When lutetium [P63/mmc, No. 194] is calculated with vdW-DF2, the shear modulus of a randomly oriented polycrystal is 29.8 GPa, the orientation-averaged Young's modulus is 73.6 GPa, the effective isotropic Poisson ratio is 0.236, the elastic stiffness c11 is 87.2 GPa, the elastic stiffness c12 is 28.9 GPa and the elastic stiffness c13 is 23.8 GPa. In the lab, it shows a shear modulus of 27.1 GPa (hcp, 300 K), a Young's modulus of 68.6 GPa (CRC handbook value), a Poisson's ratio of 0.265, a C11 of 86.23 GPa (hcp, single crystal, 300 K, adiabatic), a C12 of 32 GPa (hcp, single crystal, 300 K, adiabatic) and a C13 of 28 GPa (hcp, single crystal, 300 K).
We ran vdW-DF-cx on cubic Laves phase yttrium dialuminide and found that its shear modulus of a randomly oriented polycrystal is 64.3 GPa, its orientation-averaged Young's modulus is 154 GPa, its effective isotropic Poisson ratio is 0.194, its elastic stiffness c11 is 181 GPa, its elastic stiffness c12 is 35.0 GPa and its elastic stiffness c13 is 35.0 GPa. Experimentally, YAl2 (Fd-3m) has a C11 of 171 GPa.